DFT results

Compound  Symmetry  System  experiment  Method  Remark  Result
BiKO2  No. 15  -  volume 18.92 Å³/atom (diffraction)  HSE06 hybrid DFT  -  volume 19.7 A^3/atom
Bi2GeSeTe3  -  atomically thin sheet, bilayer, parallel stacking, Se over Bi  -  rVV10  -  interlayer binding energy of the bilayer 0.354 J m-2
ordered Pd2Ga0.5Al2.5  No. 164  -  -  r2SCAN, for the best-conducting or the mean polarisation  above a zero of ε1 at 2.92 eV that is too damped to count  lowest plasmon resonance energy (max-conductivity or avg. polarization) 16.72 eV
AgS2Sc  No. 166  -  -  DFT (PBEsol)  -  density 4.860 g cm⁻³; mean nearest-neighbour (NN) spacing 2.614 Å; unit cell dimension a 3.745 Å; unit-cell parameter c 18.31 Å; avg. NN distance at the Ag site (6 neighbors) 2.717 Å
SSb6Se4Te4  No. 8  atomically thin sheet, 2 ML  -  PET-MAD-S 1.6+D3(BJ) (machine-learned potential)  -  cleavage energy E_cl 0.35 J m-2
CsNbPo3  No. 194  -  -  r2SCAN+rVV10  -  density 7.62 g cm⁻³; energy above the convex hull of competing phases 16 meV/atom; cohesive energy 3.50 eV atom⁻¹; electronic density of states at the Fermi level N(E_F) 0.54 per eV per atom
AlN2Ta  No. 156  -  -  MACE-MPA-0 (machine-learned potential)  without LO-TO splitting  maximum zone-center phonon frequency (no LO-TO splitting) 659 cm^-1
ordered Cs0.5Li0.5ZnBr3  No. 1  -  -  r2SCAN+rVV10  -  density 4.15 g cm⁻³; energy above the convex hull of competing phases -11 meV/atom; cohesive energy 2.87 eV atom⁻¹
GdHfI5Te  No. 1  -  -  r2SCAN meta-GGA  -  magnetization M 0.88 μB/atom
Li3WO4  P-1  -  -  r2SCAN+U  -  volume 9.0 A^3/atom
Ca3FeO6Rh  No. 167  -  -  r2SCAN with spin-orbit coupling, self-consistent  -  magnetic anisotropy constant K (r²SCAN, self-consistent) 0.55 MJ/m³; self-consistent r2SCAN magnetic anisotropy energy per magnetic atom 0.444 meV
BrCa2N  No. 166  +2.25% equibiaxial strain in (0001), other strain components zero  -  DFT (PBE)  -  calculated E_gap 2.44 eV